DFT results

1. Na2TlNbSe4 (#42): r2SCAN+rVV10 ΔH_f -0.98 eV/atom
2. C10H12Br2CuN4O2 (P-1): r2SCAN+rVV10 ΔH_f -0.17 eV/atom
3. γ-cuprous chloride: DFT (PBEsol) ΔH_f -0.41 eV/atom [experiment: formation enthalpy -137.2 kJ/mol]
4. CuGeP2 (#122): r2SCAN meta-GGA ΔH_f -0.08 eV/atom
5. ThCo2H6 (#191): r2SCAN meta-GGA ΔH_f -0.33 eV/atom
6. LaSc3As2P2 (#35), superlattice period 2 + 2: MACE-MPA-0 (machine-learned potential) ΔH_f -1.40 eV/atom
7. AuP3O8 (C2/m): r2SCAN meta-GGA ΔH_f -1.87 eV/atom
8. CaMgP2Te3Se3 (#1): DFT-LDA (remark: doubtful: it includes the strain energy of another functional's geometry) ΔH_f -0.55 eV/atom
9. WCo2Ir (Cmcm): r2SCAN meta-GGA ΔH_f -0.10 eV/atom
10. VPd8Al2 (#12): r2SCAN meta-GGA ΔH_f -0.53 eV/atom
11. Sc3Co8Ge (#160): r2SCAN meta-GGA ΔH_f -0.21 eV/atom
12. matlockite-type lead bromofluoride: revPBE (remark: it relaxed far from the starting structure) ΔH_f -1.61 eV/atom
13. PdIn (Pm-3m): r2SCAN meta-GGA ΔH_f -0.56 eV/atom [experiment: formation enthalpy -0.6364 eV/atom (powder, 320 K, liquid-tin solution calorimetry)]
14. Nb5Ge2.25Ga0.75 (#140), random solid solution: r2SCAN meta-GGA ΔH_f -0.52 eV/atom
15. ScGaO3 (#12): HSE06 hybrid DFT ΔH_f -2.58 eV/atom
16. magnesium hafnate (MgHfO3) (#148): r2SCAN meta-GGA ΔH_f -3.41 eV/atom